Calculated properties

[PET-MAD-S 1.6 (machine-learned potential)] Cu3AsS4 in I-42m, at 6 GPa: average volume per atom = 17 Å³ per atom; vs measured: Cu3AsS4 (Pmn21) at ambient pressure: volume = 18.27 Å³/atom (diffraction)
[DFT (r2SCAN)] Ba2CuZn3Ga4 in P-4m2: free-carrier plasma frequency = 4.57 eV, Fermi-surface rms average of vF = 5.93 ×10⁵ m/s, interconnect figure of merit ρλ = 15.2 ×10⁻¹⁶ Ω m², minimum plasma energy ħω_p = 3.68 eV, maximum plasma frequency = 4.95 eV, ρλ product along the best axis = 12.6 ×10⁻¹⁶ Ω m²
[DFT (r2SCAN)] Sc2Co3Cu4 in Fmmm: Co–Co nearest-neighbor distance = 2.33 angstrom, Cu–Cu nearest-neighbor distance = 2.38 angstrom, dNN(Sc–Cu) = 2.75 angstrom
[hybrid DFT (HSE06)] BaMgSbF in P4/nmm: computed smallest valence-to-conduction band separation at the same k-point = 1.75 eV, computed electronic band gap Eg with SOC included = 1.53 eV